{"formula": "AgCuMgSiTe3Se", "sg": "Pc", "xc": "r2SCAN+rVV10", "formation energy per atom [eV/atom]": -0.38}
{"formula": "magnesium palladium antimonide MgPd15Sb4", "sg": "#123", "xc": "r²SCAN", "formation energy per atom [eV/atom]": -0.40}
{"formula": "As1 Cu1 Ga2 Te2", "sg": "#119", "xc": "r²SCAN", "formation energy per atom [eV/atom]": -0.36}
{"formula": "lanthanum aluminum germanide LaAlGe", "sg": "#187", "xc": "AM05+SOC", "formation energy per atom [eV/atom]": -0.71}
{"formula": "Al2S3", "sg": "I41/amd", "observed": "Al2S3 (P61): formation enthalpy -724 kJ/mol, or -1.501 eV/atom (single crystal, 298 K)", "xc": "r²SCAN", "formation energy per atom [eV/atom]": -1.25}
{"formula": "barium gallium germanide Ba5Ga2Ge", "sg": "#140", "xc": "r²SCAN", "formation energy per atom [eV/atom]": -0.46}
{"formula": "zirconium nitride Zr6N5", "sg": "#12", "xc": "r²SCAN", "formation energy per atom [eV/atom]": -1.80}
{"formula": "titanium vanadium carbide Ti2V3C5", "sg": "#12", "xc": "r²SCAN", "formation energy per atom [eV/atom]": -0.71}
{"formula": "ordered Hf0.25Zr0.75C", "sg": "#221", "xc": "GGA-PBEsol", "formation energy per atom [eV/atom]": -0.95}
{"formula": "calcium ruthenium iridium carbide CaRuIrC2", "sg": "#119", "xc": "r²SCAN", "formation energy per atom [eV/atom]": 0.14}
{"formula": "ordered LaPd2Sn1.5Si0.5", "sg": "#115", "xc": "r²SCAN", "formation energy per atom [eV/atom]": -0.84}
{"formula": "VPd5Al", "sg": "P4/mmm", "xc": "r²SCAN", "formation energy per atom [eV/atom]": -0.46}
{"formula": "Cu2 Hg1 Se4 Si1", "sg": "#121", "xc": "GGA-PBEsol", "formation energy per atom [eV/atom]": -0.28}
{"formula": "Ag1 In1 S1 Se1", "sg": "#9", "xc": "r²SCAN", "formation energy per atom [eV/atom]": -0.56}
{"formula": "lanthanum nickel oxide La2NiO4", "sg": "#64", "xc": "LDA", "remark": "doubtful: it includes the strain energy of another functional's geometry", "formation energy per atom [eV/atom]": -2.86}
{"formula": "intermetallic AuAlSn", "sg": "#131", "case": "superlattice with a 1 + 1 repeat", "xc": "vdW-DF3-opt2", "formation energy per atom [eV/atom]": -0.17}
{"formula": "Bi6 Sc15 Si20", "sg": "#189", "case": "nonmagnetic calculation", "xc": "r2SCAN+rVV10", "formation energy per atom [eV/atom]": -0.59}
{"formula": "Cd3 Li2 Si1 Te6", "sg": "#1", "xc": "r²SCAN", "formation energy per atom [eV/atom]": -0.58}
{"formula": "strontium rhodium germanide SrRh2Ge4", "sg": "#194", "xc": "r²SCAN", "formation energy per atom [eV/atom]": -0.51}
{"formula": "potassium silver niobium sulfide K2AgNbS4", "sg": "#70", "xc": "r2SCAN+rVV10", "formation energy per atom [eV/atom]": -1.16}
{"formula": "Mg24 N15 P1", "sg": "#148", "xc": "r2SCANh", "formation energy per atom [eV/atom]": -0.88}
{"formula": "scandium iron selenide Sc6FeSe2", "sg": "#189", "xc": "GGA-PBEsol", "formation energy per atom [eV/atom]": -0.81}
{"formula": "intermetallic Ti3Al2", "sg": "#166", "xc": "r²SCAN", "formation energy per atom [eV/atom]": -0.35}
{"formula": "yttrium gold telluride Y4AuTe3", "sg": "#65", "xc": "r2SCAN+rVV10", "formation energy per atom [eV/atom]": -1.41}
{"formula": "strontium tantalum oxide Sr2Ta2O7", "sg": "#14", "xc": "r²SCAN", "formation energy per atom [eV/atom]": -3.33}
{"formula": "cubic Laves phase SmRh2", "observed": "formation enthalpy -196.5 kJ/mol (direct synthesis calorimetry at 1273 K)", "xc": "revTPSS", "formation energy per atom [eV/atom]": -0.65}
{"formula": "cerium rhodium hydride Ce2Rh6H", "sg": "#225", "xc": "r²SCAN", "formation energy per atom [eV/atom]": -0.62}
{"formula": "barium zinc oxide BaZn3O4", "sg": "#31", "xc": "r²SCAN", "formation energy per atom [eV/atom]": -1.89}
{"formula": "K1 P3 Si2", "sg": "#15", "xc": "r2SCAN+D3", "formation energy per atom [eV/atom]": -0.45}
{"formula": "P2 Te1", "sg": "#12", "xc": "r2SCAN+rVV10", "formation energy per atom [eV/atom]": 0.10}
{"formula": "As1 Ba1 P1 Ru2", "sg": "#107", "xc": "r²SCAN", "formation energy per atom [eV/atom]": -0.95}
{"formula": "intermetallic Pt2Cu3Au3", "sg": "#10", "xc": "LDA", "remark": "doubtful: it includes the strain energy of another functional's geometry", "formation energy per atom [eV/atom]": 0.00}